First-principles data

trigonal SrMg5P4 in P-3m1, #164 | r²SCAN | splitting of the top two valence bands 0.18 eV
triclinic C13H17NO3 in P-1, #2 | r2SCAN+rVV10 | average volume per atom 8.4 Å3/atom
triclinic Bi2FeGaO6 in P1, #1 | r2SCAN+U | site magnetic moment (max.) 3.77 μB | magnetic polarization J 0.00 T | ferromagnetic stabilization energy relative to the lowest competing magnetic order -78 meV per magnetic atom
tetragonal Mn3Ni12Cu in P4/mmm, #123 | r²SCAN | magnetization M 1.16 μB/atom
InSnS3 in P-31m | r2SCAN+rVV10 | vdW-corrected r2SCAN phonon thermal conductivity κph in the direction of best heat conduction at 300 K 5.7 W/m·K
rhombohedral PbMg3Cl8 in R-3m, #166 | r2SCAN+rVV10 | E above hull 71 meV atom⁻¹ | cohesive energy per atom 3.55 eV/atom | ρ 3.18 g/cc | formation enthalpy with spin-orbit coupling -1.941 eV/atom
trigonal Rb3TlTe2O8 in P-3m1, #164 | r2SCAN shifted to the HSE06 gap | static index of refraction (electronic only) 1.80 | ε∞ 3.25 | index of refraction at 589 nm 1.86 | birefringence in the long-wavelength limit 0.048 | birefringence at 589 nm 0.051 | V-number 17
orthorhombic YPd2Ge in Pnma, #62 | r²SCAN | yttrium 4d density of states at the Fermi energy per eV per yttrium atom 0.44 | palladium 4d density of states at the Fermi energy per eV per palladium atom 0.16 | germanium 4s density of states at the Fermi energy per eV per germanium atom 0.017 | germanium 4p density of states at the Fermi energy per eV per germanium atom 0.36
monoclinic V6AuGa in C2/m, #12 | r²SCAN | gold site moment 0.04 μB
trigonal CdMnTeO6 in P-31c, #163 | HSE | maximum absolute site-projected moment within Mn spheres 2.63 μB
HgCd2S3 in Cmc21, electrons | r2SCAN + spin-orbit coupling | Seebeck coefficient at 300 K and a carrier concentration of 1e+18 cm⁻³ -228 μV K⁻¹ | Seebeck coefficient at 300 K and a carrier concentration of 1e+19 cm⁻³ -81 μV K⁻¹ | Seebeck coefficient at 300 K and a carrier concentration of 1e+20 cm⁻³ -23 μV K⁻¹
tetragonal NiSiAsO in P4/nmm, #129 | r²SCAN | O quadrupolar coupling constant CQ (absolute value) 0.103 MHz | highest O NQR frequency 0.031 MHz
orthorhombic MnCo4Al3 in Pmmm, #47 | r²SCAN | magnetization M 0.58 μB/atom
triclinic AuSe4S2Br2 in P-1, #2 | r2SCAN+rVV10 | me* (DOS) 4.2 m0 | Nc at 300 K 2.2e+20 per cm³ | energy of the next same-spin conduction band above the lowest conduction band 0.68 eV | effective mass of holes 2.5 m0 | valence band DOS mass 6.1 m0 | 300 K effective density of valence-band states NV 3.8e+20 per cm³
orthorhombic lanthanum vanadite in Imma, #74 | HSE | calculated band gap 2.70 eV; vs experiment: LaVO3 (Pnma): band gap 1.1 eV (optical spectroscopy)
rhombohedral Ti2FeCo3 in R-3m, #166 | r²SCAN | calculated band gap 0.00 eV